According to r2SCAN, MoNbSi (P3m1) has a (ρλ)_avg over directions of 8.608 10⁻¹⁶ Ω m², an ab-plane ρ × λ of 8.386 10⁻¹⁶ Ω m², a product of resistivity and electron mean free path along the c direction of 9.087 10⁻¹⁶ Ω m², a ν_H of 0.373, a longitudinal wave speed c_L in a polycrystal of 5.759 km/s and a transverse acoustic velocity v_T in polycrystalline form of 2.594 km/s. At the LDA level, rhombohedral MgZnO2 (R-3m) ((0001) in-plane biaxial strain of +4.5%) shows a mean atomic volume of 9.8 Å³ per atom. According to r2SCAN, orthorhombic CeCoRuAs2 (Cmme) has a largest local moment of 1.30 μB, a volume magnetization μ_0M of 0.00 T, a magnitude of the spin polarization at the Fermi level of 0.0 % and a lowest energy among non-FM spin configurations, referenced to FM of -25 meV per magnetic atom. According to r2SCAN+U, rhombohedral MgNiO3 (R-3) has a mean atomic volume of 9.3 Å³ per atom. According to r2SCAN+rVV10, rhombohedral ScHfI6 (R3) has a degree of current spin polarization (negative when minority-spin dominated) of 100 %, an rms Fermi velocity of 1.40 10⁵ m/s, a smallest unscreened plasma frequency for any polarisation direction of 0.45 eV, a ρλ of 76.8 10⁻¹⁶ Ω m², a best-axis ρλ product of 56.1 10⁻¹⁶ Ω m² and a ρ_0λ along the worst transport axis of 295.7 10⁻¹⁶ Ω m². According to r2SCAN+rVV10, tetragonal Lu3H2O3F (P42mc) has a calculated electronic band gap of 3.97 eV. According to r2SCAN, Cr2Ru2C (P-3m1) has a mean atomic volume of 11.3 Å³ per atom. At the MACE-MPA-0+D3(BJ) (machine-learned potential) level, a freestanding sheet of rhombohedral Bi2SSe2 (R-3m) (1 monolayer) shows a cleavage energy of 0.36 J/m2. According to PBEsol, a freestanding sheet of Ge has a ⟨d_NN⟩ of 2.335 Å, a thickness between the outermost atoms of 0.000 Å, an a of 4.045 Å and a mean Ge-site bond distance (CN = 3) of 2.335 Å. According to PBEsol+DMFT at 600 K with J = 0.4 eV, paramagnetic, rhombohedral MnTcO3 (R-3) (j: 0.4, double counting: following, kelvin: 600) has a DMFT gap in the paramagnetic phase of 1.1 eV, a maximum persistent local magnetic moment along one axis in the paramagnetic state (DMFT) of 4.7 μB and a largest DMFT instantaneous local moment m_inst along the spin quantisation axis of 4.77 μB. At the r2SCAN level, 9R-BaRuO3 shows a theoretical density of 6.88 g/cc, an energy above the convex hull of competing phases of -23 meV atom⁻¹ and a cohesive energy of the solid of 5.41 eV/atom. At the r2SCAN level, tetragonal Ta2RuAg (I4/mmm) shows a wavenumber of the lowest-lying optical phonon at the Brillouin zone centre (negative if imaginary) of 119.3 cm-1. According to a switching path (energies and Berry phases in r2SCAN), rhombohedral SrNb2O6 (R3) has an intrinsic ferroelectric switching field E_sw of 2.5 MV/cm. According to r2SCAN, CaIn2Pb2 (C2/m) has a mean atomic volume of 28.6 Å³ per atom. According to PBE+D3, GaP (remark: doubtful) has a mean atomic volume of 20.5 Å³ per atom. Measurements on it find a volume of 20.24 Å³/atom (diffraction). According to optB88-vdW, Li2CuAs (P63/mmc) has a mean atomic volume of 15.3 Å³ per atom. According to LDA, tetragonal CuAl3 (P4/mmm) has a near-Fermi-level density of states (DOS, window half-width ≈ 0.2 eV) of 0.294 states/eV per atom and an average Fermi velocity of 11.18 10⁵ m/s. According to r2SCAN+U, 2H-BaCoO3 (P63/mmc) has a reaction energy for O2 evolution of 2.29 eV per molecule and a mass of O2 liberated in step 1 per unit mass of starting material of 1.6 %. At the PBE level, zinc-blende ZnS (F-43m) shows an electron effective mass of 0.17 m_0. As measured, ZnS (F-43m) has an electron mass of 0.34 m_e (zincblende, average mass at zone centre). According to r2SCAN+rVV10, cubic Tl2IBr (Fm-3m) has an ε(0) of 41.2. At the LDA level, trigonal In2AlP3 (P3m1) shows a calculated minimum direct band gap of 1.170 eV. At the HSE06 level, Na2CaTeBr2 (I4/mmm) shows a calculated electronic band gap of 3.19 eV. According to r2SCAN, orthorhombic HfNbOsB (Amm2) has a net magnetization of 0.00 μB per atom. At the rev-vdW-DF2 level, orthorhombic Te2Br (Cmmm) shows a calculated electronic band gap of 0.00 eV. When Te2Br (phase not stated) is measured, the optical gap is 0.6 eV (powder, diffuse reflectance).